Computed values

Crystal; Space group; Case; Method; Remark; Top optical phonon [cm-1]; experiment
Ti2Co3Ga; R-3m; -; MACE-MPA-0 (machine-learned potential); without LO-TO splitting; 386; -
K2Li2PtO4; C2/m; [001] axis strained by +1%, remaining dimensions unchanged; MACE-MPA-0 (machine-learned potential); without LO-TO splitting; 640; -
B2 PdAl; -; +2.4% (001) biaxial strain, out-of-plane dimension fixed; EAM (force field); without LO-TO splitting; 208; -
Zr3Te5Se; R3; -; BEEF-vdW; without LO-TO splitting; 213; -
LiLaRhSb; F-43m; -; optB88-vdW; without LO-TO splitting; 292; -
Sc2In2Ga3N7; R3m; -; PBEsol; without LO-TO splitting; 650; -
LiLuNiSn; F-43m; biaxial ε_∥ = -1%, (001) plane; HSE06; without LO-TO splitting; 388; -
YCuZnAl2; I4mm; -; PET-MAD-S 1.6 (machine-learned potential); without LO-TO splitting; 321; -
CaV2O6; C2/m; -4.5% biaxial strain in the (001) plane; r2SCAN; without LO-TO splitting; 1009; unstrained CaV2O6 (C2/m): highest zone-centre phonon = 958 cm⁻¹ (powder, Raman spectroscopy)
barium metatantalate; Pbam; -; r2SCAN; without LO-TO splitting; 839; -
sodium hexafluorogallate; P21/c; -; r2SCAN; without LO-TO splitting; 539; -
Sr2ErPt4Al3; P-4m2; -; PET-OMat-S (machine-learned potential); without LO-TO splitting; 299; -
Ca2AlTaO6; Fm-3m; -; SevenNet-0 (machine-learned potential); without LO-TO splitting; 915; -
Zr4TiNb3Ge4; I-42m; -; r2SCAN; without LO-TO splitting; 316; -
InB3N3As; P3m1; -; HSE06; "doubtful: it relaxed to a cell whose proportions differ from the given one's by over 8%; without LO-TO splitting"; 1565; -
NaMgAsO4; I-4; -; HSE06; without LO-TO splitting; 878; -